DFT results

1. tetragonal Ti2MoNbRu4 (P4/mmm, no. 123): r2SCAN+D3(BJ) volume 14.7 Å³/atom
2. orthorhombic ZrMo2O8, -2% [001] uniaxial strain: r2SCAN+SOC volume 18.0 Å³/atom; vs experiment: unstrained ZrMo2O8 (Pmn21): volume 17.87 Å³/atom (diffraction)
3. YNiO3 (P21/c): r2SCANh volume 10.5 Å³/atom
4. Sn4GeSi3 (Amm2): r2SCAN volume 27.5 Å³/atom
5. rhombohedral SnGe12Si (R3m, no. 160): PET-OMat-S (machine-learned potential) volume 24.5 Å³/atom
6. orthorhombic SnGe2Si5 (Pmm2, no. 25): GFN1-xTB (tight binding) volume 23.7 Å³/atom
7. tetragonal Sc2Hf2BiSb (I4mm, no. 107): r2SCAN volume 23.3 Å³/atom
8. orthorhombic In2S2Te (Immm, no. 71): SevenNet-l3i5 (machine-learned potential) volume 28.7 Å³/atom
9. monoclinic HfZr4C4 (P2/c, no. 13): r2SCAN volume 14.4 Å³/atom
10. tetragonal BaSrCuO2Se (I4/mmm, no. 139), ε_biax = +0.5% in the (001) plane: r2SCAN+SOC volume 19.2 Å³/atom
11. orthorhombic Pt5Ga3 (Pbam, no. 55): HSE06 volume 14.8 Å³/atom; vs experiment: Pt5Ga3 (Cmmm): volume 14.74 Å³/atom (diffraction)
12. RbAlThSe4 (P21/m): r2SCAN+rVV10 volume 29.6 Å³/atom
13. V2Ni3Pd3 (Fmmm): PBEsol volume 12.6 Å³/atom
14. orthorhombic K(H2S)(SH) (Cmc21, no. 36): r2SCAN+rVV10 volume 16.8 Å³/atom
15. trigonal NaW4Si9P15 (P-3m1, no. 164): r2SCAN+rVV10 volume 19.7 Å³/atom
16. tetragonal Zr4NbC5 (I4/mmm, no. 139): r2SCAN volume 12.7 Å³/atom